First-principles data

r2SCAN run on beta-Be3N2 finished: volume = 6.8 Å³/atom; vs lab value: Be3N2 (Ia-3): volume = 6.75 Å³/atom (diffraction)
LDA run on rhombohedral GaS (space group R-3m), under +0.75% shear between [11-20] and [0001] finished: theoretical band gap = 1.42 eV; vs lab value: GaS (3-layer polytype, R-3m): band gap = 2.55 eV (film, room-temperature photoluminescence)
r2SCAN run on β-BaAlF5 finished: bulk over shear modulus = 2.21, longitudinal sound speed = 4.29 km/s, transverse sound speed = 2.28 km/s, mean sound speed = 2.54 km/s, Debye temperature = 318 K, minimum lattice thermal conductivity = 0.87 W/(m K)
HSE06 run on monoclinic BaPtSb2 (space group P2/m), fixed BaPtAs2 cell finished: density of states within about 0.2 eV of the Fermi level = 0.120 states/eV per atom
r2SCAN with HSE06 band edges run on orthorhombic Ba2VN3 (space group Cmce), C incorporated on the N sublattice, 8e (0.25, 0.28, 0.25) (remark: further charges may be stable) finished: zero phonon line (electron capture at charge 0) = 1.49 eV, relaxation energy (electron capture at charge 0) = 0.43 eV, mean phonon energy (electron capture at charge 0) = 58 meV, emission peak if radiative (electron capture at charge 0) = 1.06 eV
r2SCAN run on orthorhombic TiFeNiPt (space group Pmmm) finished: interband ε2 (0.5 eV) = 29, interband ε2 (0.75 eV) = 25, interband ε2 (1 eV) = 20, interband ε2 (1.25 eV) = 27, interband ε2 (1.5 eV) = 37, interband ε2 (2 eV) = 51
r2SCAN run on tetragonal NbGa2Al (space group I-4m2) finished: plasma frequency = 1.99 eV, rms Fermi velocity = 4.40 ×10⁵ m/s, resistivity times mean free path = 65.5 ×10⁻¹⁶ Ω m², lowest plasma frequency = 1.80 eV, highest plasma frequency = 2.08 eV, resistivity times mean free path along best axis = 65.2 ×10⁻¹⁶ Ω m²
r2SCAN run on hexagonal Mn (space group P63/mmc), neutral lattice vacancy (site 2 of 2), 36-atom simulation cell finished: density of states within about 0.4 eV of the Fermi level = 1.302 states/eV per atom
r2SCAN+rVV10 run on tetragonal Ca2LaMgN (space group P4/mmm) finished: resistivity times mean free path along worst axis = 41.1 ×10⁻¹⁶ Ω m²
HSE06 run on tetragonal Li2Ag4Ca3Mg3F18 (space group P4/mmm) finished: theoretical least direct gap = 4.48 eV
r2SCAN+rVV10 run on Im-3m Cr(110) with a P4/mbm Nb3B2(100) overlayer finished: work of separation = 4.33 J/m², shortest distance across = 2.10 Å, contact potential = -0.24 eV
r2SCAN+rVV10 shifted to the HSE06 gap run on monoclinic Ti(NO3)4 (space group P21/c) finished: onset of direct absorption at 1 per μm = 4.72 eV, theoretical onset above band gap = 0.03 eV, onset of direct absorption at 10 per μm = 5.28 eV, direct absorption at 589 nm = 0.00 per μm, efficiency of an ideal solar cell 0.5 μm thick by direct absorption = 0.0 %
HSE06 with spin–orbit coupling run on monoclinic ordered Sc0.25Ga0.75N (space group Cm), hole transport finished: highest power factor over relaxation time (300 K) = 22 ×10¹⁰ W/(m K² s), highest power factor over relaxation time (600 K) = 44 ×10¹⁰ W/(m K² s), highest power factor over relaxation time (900 K) = 54 ×10¹⁰ W/(m K² s)
r2SCAN with spin–orbit coupling run on cubic ordered In0.125Ga0.875As (space group F-43m), n-type carriers (remark: The undoped crystal's own electrons and holes change the coefficient by 10 μV/K or more up to 10¹⁸ per cm³ at 900 K, and the second set's often at heavier doping and lower temperature too. Those values hang on the gap, and on giving electrons and holes the same relaxation time. r2SCAN usually makes a gap too narrow. HSE06 gives these bands a gap of 1.00 eV) finished: Seebeck coefficient at 300 K (doping 1e+18 per cm³) = -126 μV/K, Seebeck coefficient at 300 K (doping 1e+19 per cm³) = -40 μV/K
r2SCAN+rVV10 run on In2ClF (space group P21/m) finished: energy of formation = -1.41 eV/atom
r2SCAN run on Ca4Ir6O19 (space group I23) finished: shear modulus = 34.8 GPa, Young's modulus = 93.0 GPa, Poisson ratio = 0.33, density = 7.19 g/cm³, hydrostatic bulk modulus = 93.2 GPa, universal anisotropy index = 1.7